Computed values

Calculations on Pt6Cu5Si (Immm) with DFT (r2SCAN) yield an E_hull of 0.0 meV/atom, a cohesive energy of the solid of 5.18 eV per atom, a DOS at the Fermi level of 0.35 per eV per atom, a bare electronic specific heat coefficient γ of 10.0 mJ/(mol K²), a crystallographic density Dx of 15.61 g/cc and a formation energy per atom including spin-orbit coupling of -0.307 eV per atom. Calculations on Sc3Zr5N8 (R-3m) with DFT (r2SCAN) yield an E_hull of 7 meV/atom, a cohesive energy of the solid of 6.99 eV per atom, a DOS at the Fermi level of 0.24 per eV per atom, a bare electronic specific heat coefficient γ of 9.0 mJ/(mol K²) and a crystallographic density Dx of 6.19 g/cc. With DFT (r2SCAN), we obtain for orthorhombic Tb2Ni2In (Cmmm) an E_hull of 0.0 meV/atom, a DOS at the Fermi level of 0.53 per eV per atom, a bare electronic specific heat coefficient γ of 6.30 mJ/(mol K²) and a crystallographic density Dx of 9.00 g/cc. Calculations on monoclinic Tb3Dy2Te6 (C2/m) with r2SCAN+rVV10, harmonic yield an upper limit of the r2SCAN phonon spectrum of 158 cm-1, a vibrational contribution to the entropy at 298 K using the r²SCAN functional of 494 J/(mol K), a largest-magnitude imaginary frequency in the r2SCAN phonon spectrum (shown as negative, 0 if none) of 0 cm-1, a single-axis r.m.s. atomic displacement √⟨u²⟩ of Te at T = 0 K (r2SCAN meta-GGA) of 0.0378 Å, a centroid of the Te-projected phonon DOS calculated with r2SCAN of 114 cm-1 and a mean force constant of Te (r2SCAN) of 109 N/m. Calculations on tetragonal TiAu2Cu (P4/mmm) with PBEsol+DMFT yield a Sommerfeld coefficient of 11.592 mJ/(mol K²). With r2SCAN, harmonic, at constant volume, we obtain for ZrSnO4 (Cmmm) a harmonic vibrational heat capacity at 298 K calculated with r2SCAN of 113.4 J/(mol K). With PBEsol+DMFT, we obtain for tetragonal Ni6Ga4AlSn (I4/mmm) a Sommerfeld coefficient of 11.26 mJ/(mol K²). Calculations on monoclinic Ba2AlSn3 (Cm) with DFT (r2SCAN) yield an E_hull of 37 meV/atom, a cohesive energy of the solid of 3.51 eV per atom, a DOS at the Fermi level of 0.44 per eV per atom, a bare electronic specific heat coefficient γ of 6.18 mJ/(mol K²), a crystallographic density Dx of 5.29 g/cc and a formation energy per atom including spin-orbit coupling of -0.605 eV per atom. Calculations on orthorhombic GaZr6N4 (Cmcm) with DFT (r2SCAN) yield an E_hull of 46 meV/atom, a cohesive energy of the solid of 6.66 eV per atom, a DOS at the Fermi level of 0.43 per eV per atom, a bare electronic specific heat coefficient γ of 11.2 mJ/(mol K²) and a crystallographic density Dx of 7.10 g/cc. Calculations on Au2Ga (Cmc21) with DFT (r2SCAN) yield an E_hull of 20 meV/atom, a cohesive energy of the solid of 3.36 eV per atom, a DOS at the Fermi level of 0.16 per eV per atom, a bare electronic specific heat coefficient γ of 1.17 mJ/(mol K²), a crystallographic density Dx of 14.93 g/cc and a formation energy per atom including spin-orbit coupling of -0.142 eV per atom. With DFT (r2SCAN), we obtain for monoclinic Ag3Ga11 (Cm) an E_hull of 95 meV/atom, a cohesive energy of the solid of 2.75 eV per atom, a DOS at the Fermi level of 0.23 per eV per atom, a bare electronic specific heat coefficient γ of 7.7 mJ/(mol K²) and a crystallographic density Dx of 6.81 g/cc. With DFT (r2SCAN), we obtain for cubic CaScAgIn (F-43m) an E_hull of 61 meV/atom, a cohesive energy of the solid of 3.22 eV per atom, a DOS at the Fermi level of 0.58 per eV per atom, a bare electronic specific heat coefficient γ of 5.44 mJ/(mol K²) and a crystallographic density Dx of 5.40 g/cc. With DFT (r2SCAN), we obtain for cubic La4Pb3 (I-43d) an E_hull of 0.0 meV/atom, a cohesive energy of the solid of 4.30 eV per atom, a DOS at the Fermi level of 0.05 per eV per atom, a bare electronic specific heat coefficient γ of 0.84 mJ/(mol K²), a crystallographic density Dx of 7.98 g/cc and a formation energy per atom including spin-orbit coupling of -0.879 eV per atom. When La4Pb3 (I-43d) is measured, the formation enthalpy is -489.1 kJ/mol, or -0.7242 eV/atom (300 K, direct isoperibol calorimetry). With PBEsol+DMFT, we obtain for monoclinic CoNiTe4 (C2/m) a Sommerfeld coefficient of 7.188 mJ/(mol K²). Calculations on In(IO3)3 (P63) with DFT (r2SCAN) yield a heat capacity Cv at 50 K of 69 J/(mol K), a heat capacity Cv at 100 K of 134 J/(mol K), a heat capacity Cv at 200 K of 208 J/(mol K), a heat capacity Cv at 298 K of 250 J/(mol K), a heat capacity Cv at 600 K of 299 J/(mol K) and a heat capacity Cv at 1000 K of 315 J/(mol K). With r2SCAN+rVV10, we obtain for 2H-LaBr2 (P63/mmc) a heat capacity Cv at 50 K of 37.2 J/(mol K), a heat capacity Cv at 100 K of 60.6 J/(mol K), a heat capacity Cv at 200 K of 70.8 J/(mol K), a heat capacity Cv at 298 K of 72.9 J/(mol K), a heat capacity Cv at 600 K of 74.4 J/(mol K) and a heat capacity Cv at 1000 K of 74.7 J/(mol K). Calculations on Au2AgNiIn2 (C2) with PBEsol+DMFT yield a Sommerfeld coefficient of 9.072 mJ/(mol K²). With PBEsol+DMFT, we obtain for tetragonal Co4Ga3Ge (P4/mmm) (uniaxial ε_[110] = +1%, ε⊥ = 0) a Sommerfeld coefficient of 33.784 mJ/(mol K²). Calculations on tetragonal Ti2MoCu (P4/mmm) with r2SCAN, quasi-harmonic to first order, at constant pressure, with the electrons' part, if any yield a r2SCAN-calculated heat capacity Cp at 300 K of 97.2 J/(mol K). Calculations on La6ON5 (C2/m) with DFT (r2SCAN) yield an E_hull of 0.0 meV/atom, a cohesive energy of the solid of 6.03 eV per atom, a DOS at the Fermi level of 0.17 per eV per atom, a bare electronic specific heat coefficient γ of 4.8 mJ/(mol K²) and a crystallographic density Dx of 6.93 g/cc. With DFT (r2SCAN), we obtain for tetragonal TaRhNi2 (P4/mmm) a lowest q = 0 optical phonon frequency ν_opt (minus sign if imaginary) of 124.7 cm-1, a mean linear expansion coefficient α at 300 K of 8.251 ppm/°C, an average Grüneisen parameter at 300 K of 2.068, a heat capacity at constant pressure (300 K) of 95.76 J/(mol K) and an entropy at 298.15 K of 124.28 J/(mol K). Calculations on trigonal Zr9C2N4 (P-3c1) with DFT (r2SCAN) yield an E_hull of 103 meV/atom, a cohesive energy of the solid of 7.00 eV per atom, a DOS at the Fermi level of 0.72 per eV per atom, a bare electronic specific heat coefficient γ of 25.6 mJ/(mol K²) and a crystallographic density Dx of 6.75 g/cc. Calculations on cubic TiFeRuIr (F-43m) with DFT (r2SCAN) yield an E_hull of 4 meV/atom, a cohesive energy of the solid of 6.24 eV per atom, a DOS at the Fermi level of 0.22 per eV per atom, a bare electronic specific heat coefficient γ of 2.08 mJ/(mol K²), a crystallographic density Dx of 11.78 g/cc and a formation energy per atom including spin-orbit coupling of -0.548 eV per atom. With DFT (r2SCAN), we obtain for cubic Hf6Pd7Ga16 (Fm-3m) an E_hull of 52 meV/atom, a cohesive energy of the solid of 4.43 eV per atom, a DOS at the Fermi level of 0.16 per eV per atom, a bare electronic specific heat coefficient γ of 11.0 mJ/(mol K²), a crystallographic density Dx of 10.34 g/cc and a formation energy per atom including spin-orbit coupling of -0.552 eV per atom. Calculations on Sc2Cr4In3C3 (C2/c) with DFT (r2SCAN) yield an E_hull of 0.0 meV/atom, a cohesive energy of the solid of 4.62 eV per atom, a DOS at the Fermi level of 0.29 per eV per atom, a bare electronic specific heat coefficient γ of 8.0 mJ/(mol K²) and a crystallographic density Dx of 6.42 g/cc. Calculations on hexagonal ThAuSi (P-6m2) with DFT (r2SCAN) yield an E_hull of 0.0 meV/atom, a cohesive energy of the solid of 5.53 eV per atom, a DOS at the Fermi level of 0.76 per eV per atom, a bare electronic specific heat coefficient γ of 5.40 mJ/(mol K²), a crystallographic density Dx of 11.36 g/cc and a formation energy per atom including spin-orbit coupling of -0.893 eV per atom. Calculations on orthorhombic Sc5In (Amm2) with DFT (r2SCAN) yield an E_hull of 90 meV/atom, a cohesive energy of the solid of 3.92 eV per atom, a DOS at the Fermi level of 0.94 per eV per atom, a bare electronic specific heat coefficient γ of 13.26 mJ/(mol K²) and a crystallographic density Dx of 3.90 g/cc. Calculations on rhombohedral ordered Cd0.8Zn0.2Te (R3m) with r2SCAN+rVV10 yield a heat capacity Cv at 50 K of 25.6 J/(mol K), a heat capacity Cv at 100 K of 40.2 J/(mol K), a heat capacity Cv at 200 K of 47.0 J/(mol K), a heat capacity Cv at 298 K of 48.6 J/(mol K), a heat capacity Cv at 600 K of 49.6 J/(mol K) and a heat capacity Cv at 1000 K of 49.8 J/(mol K). Calculations on monoclinic PdPtF5 (C2/c) with DFT (r2SCAN) yield an E_hull of 107 meV/atom, a cohesive energy of the solid of 3.38 eV per atom, a DOS at the Fermi level of 0.12 per eV per atom, a bare electronic specific heat coefficient γ of 2.03 mJ/(mol K²), a crystallographic density Dx of 5.93 g/cc and a formation energy per atom including spin-orbit coupling of -1.362 eV per atom. With PET-MAD, anharmonic (SCPH), at 300 K, on a structure that the potential relaxed and DFT didn't, we obtain for cubic MgHf3N4 (Pm-3m) (temperature: 300) a V(300 K) from SCPH with an ML potential of 11.40 Å^3/atom and a SCPH vibrational entropy S_vib at 300 K (MLIP) of 157.6 J/(mol K). With DFT (r2SCAN), we obtain for monoclinic Y6CO3N2 (C2/m) an E_hull of 3 meV/atom, a cohesive energy of the solid of 6.61 eV per atom, a DOS at the Fermi level of 0.19 per eV per atom, a bare electronic specific heat coefficient γ of 5.4 mJ/(mol K²) and a crystallographic density Dx of 5.92 g/cc. Calculations on tetragonal Pd4Zn2InSn (P4/mmm) with DFT (r2SCAN) yield an E_hull of 47 meV/atom, a cohesive energy of the solid of 3.65 eV per atom, a DOS at the Fermi level of 0.34 per eV per atom, a bare electronic specific heat coefficient γ of 6.32 mJ/(mol K²), a crystallographic density Dx of 10.35 g/cc and a formation energy per atom including spin-orbit coupling of -0.516 eV per atom.